Calculated properties

BaAlSiH (P3m1, #156) was studied in DFT (PBEsol), where its lowest optical phonon frequency at Γ (imaginary shown as negative) equals 146.3 cm⁻¹, its mean linear expansion coefficient α at 300 K equals 11.49 ×10⁻⁶ K⁻¹, its in-plane (⊥ c) coefficient of linear thermal expansion at 300 K equals 6.849 ×10⁻⁶ K⁻¹, its c-axis coefficient of thermal expansion (CTE) at 300 K equals 20.76 ×10⁻⁶ K⁻¹, its thermodynamic Grüneisen parameter γ$_{th}$ at 300 K equals 1.142 and its C$_p$ at 300 K equals 74.36 J/(mol K).
cubic Laves phase LaAl2 (Fd-3m) was studied in DFT (PBEsol), where its lowest optical phonon frequency at Γ (imaginary shown as negative) equals 106.9 cm⁻¹, its mean linear expansion coefficient α at 300 K equals 11.43 ×10⁻⁶ K⁻¹, its thermodynamic Grüneisen parameter γ$_{th}$ at 300 K equals 1.363, its C$_p$ at 300 K equals 72.15 J/(mol K) and its entropy (298.15 K) equals 96.99 J/(mol K). In the lab, it shows a heat capacity of 73.71 J/(mol K) (298 K) and a standard entropy of 23.6 cal/(mol K) (298 K).
Zr$_2$CN (P4/mmm, #123) was studied in PET-OMAD-S (machine-learned potential), where its lowest optical phonon frequency at Γ (imaginary shown as negative) equals 209.3 cm⁻¹, its mean linear expansion coefficient α at 300 K equals 6.153 ×10⁻⁶ K⁻¹, its in-plane (⊥ c) coefficient of linear thermal expansion at 300 K equals 6.206 ×10⁻⁶ K⁻¹, its c-axis coefficient of thermal expansion (CTE) at 300 K equals 6.049 ×10⁻⁶ K⁻¹, its thermodynamic Grüneisen parameter γ$_{th}$ at 300 K equals 1.642 and its C$_p$ at 300 K equals 77.12 J/(mol K).
Within a learned potential, harmonic, at constant volume, on a structure that the potential relaxed and DFT didn't, KCuHg$_2$S$_3$ (Cc, #9) (element: K) is found to have a harmonic heat capacity at 298 K by a learned potential of 163.8 J/(mol K).
MoP$_3$ (Pnma, #62) was studied in r²SCAN, quasi-harmonic to first order, at constant pressure, with the electrons' part, if any, where its C$_p$(300 K) from r2SCAN equals 86.0 J/(mol K).
Within PET-OMAD-S (machine-learned potential), antifluorite Li$_2$O is found to have a mean linear expansion coefficient α at 300 K of 20.75 ×10⁻⁶ K⁻¹, a thermodynamic Grüneisen parameter γ$_{th}$ at 300 K of 1.363, a C$_p$ at 300 K of 53.79 J/(mol K) and an entropy (298.15 K) of 36.60 J/(mol K). Measurements on it find a linear thermal expansion coefficient of 33.6 10⁻⁶/K (300 to 1280 K, mean linear coefficient), a heat capacity of 54.1 J/(mol K) (298 K) and a standard entropy of 37.57 J/(mol K) (298 K).
Within DFT (PBEsol), NaO4Re (I41/a) is found to have a lowest optical phonon frequency at Γ (imaginary shown as negative) of 72.62 cm⁻¹, a mean linear expansion coefficient α at 300 K of 41.88 ×10⁻⁶ K⁻¹, a thermodynamic Grüneisen parameter γ$_{th}$ at 300 K of 1.597, a C$_p$ at 300 K of 120.96 J/(mol K) and an entropy (298.15 K) of 154.38 J/(mol K). Experiment gives it a heat capacity of 133.89 J/(mol K) (298 K) and a standard entropy of 151.5 J/(mol K) (298 K).
Y$_3$Si (Pnma, #62) was studied in a learned potential, quasi-harmonic to first order, at constant pressure, on a structure that the potential relaxed and DFT didn't, where its C$_p$ at 300 K (MLIP) equals 96.4 J/(mol K).